Computed values

| Crystal | Symmetry | System | Functional | Remark | Result | observed |
|---|---|---|---|---|---|---|
| MnCo3Ga2 | P-3m1 | (0001) surface, ending in half a plane of Ga over Co and Ga | r2SCAN meta-GGA | - | surface energy 2.00 J/m^2 | - |
| Sr<sub>2</sub>Mg<sub>6</sub>Al<sub>3</sub> | No. 189 | - | r2SCAN meta-GGA | - | calculated E<sub>gap</sub> 0.00 eV | - |
| 1T-SnSe2 | P-3m1 | - | r2SCAN meta-GGA | - | ion-clamped dielectric constant (r²SCAN) 9.22 | electronic permittivity = 9.4 (along c) |
| K2Sc2NpS6 | C2/m | - | r2SCAN+rVV10 | - | average Bader charge of K 0.82 e; average Bader charge of Sc 1.88 e; average Bader charge of Np 2.04 e; average Bader charge of S -1.24 e | - |
| CaY2ZrO6 | R3 | O vacancy, site 9b at 0.06 0.67 0.27 | DD-RSH-CAM | further charges may be stable | (2+/+) charge transition level above the VBM 4.24 eV; (2+/+) charge transition level below the CBM 3.34 eV; (+/0) charge transition level above the VBM 5.37 eV; (+/0) charge transition level below the CBM 2.22 eV; (0/−) charge transition level above the VBM 6.78 eV; (0/−) charge transition level below the CBM 0.80 eV | - |
| CaHfRh<sub>2</sub> | No. 123 | - | r2SCAN meta-GGA | - | free-carrier plasma energy without interband screening 4.52 eV; lowest principal unscreened plasma frequency 4.09 eV; lowest plasmon excitation energy 11.14 eV; negative of the ratio of the real to the imaginary part of the permittivity at 633 nm 0.29; absorptance averaged over the solar spectrum in the opaque limit 41 %; light transmittance τ<sub>v</sub> of a 10 nm layer 40 % | - |
| GaScN2 | P-3m1 | - | r2SCAN meta-GGA | doubtful | directional harmonic mean hole mass ⟨1/m<sub>h</sub>*⟩⁻¹ 0.374 m₀ | - |
| crystalline ZrN on top of a-ZrO<sub>2</sub> | - | - | r2SCAN with HSE06 band edges | a learned potential made the glass; doubtful | hole injection barrier 4.274 eV | - |
| P6/mmm YSi2(11-20) on Fmmm Cs2P3(111) | - | - | r2SCAN+rVV10 | this method failed a lab check: work of separation | work of separation 0.433 J/m^2 | - |
| amorphous SiO2/HfO2 with an oxide layer of 75% Dy and 25% V | - | - | r2SCAN meta-GGA | a learned potential made the glass | V<sub>t</sub> shift -0.141 V; Δt (thickness added to the stack) 2.79 angstrom; energy relative to the crystalline oxide, normalised per cation -0.188 eV | - |
| MnGa<sub>2</sub>AsO<sub>8</sub> | No. 65 | - | r2SCAN+U | - | average Bader charge of Mn 2.07 e; average Bader charge of Ga 2.07 e; average Bader charge of As 2.92 e; average Bader charge of O -1.14 e | - |
| Ba<sub>2</sub>LaSbO<sub>6</sub> | No. 148 | vacant Sb site, in the growth that favours it most | r2SCAN with HSE06 band edges | further charges may be stable | formation energy in the +3 charge state with the Fermi level at the valence band maximum 1.59 eV; formation energy in the +2 charge state with the Fermi level at the valence band maximum 2.86 eV; formation energy in the +1 charge state with the Fermi level at the valence band maximum 4.47 eV; formation energy in the 0 charge state with the Fermi level at the valence band maximum 6.51 eV; formation energy in the -1 charge state with the Fermi level at the valence band maximum 8.54 eV; formation energy in the -2 charge state with the Fermi level at the valence band maximum 11.14 eV | - |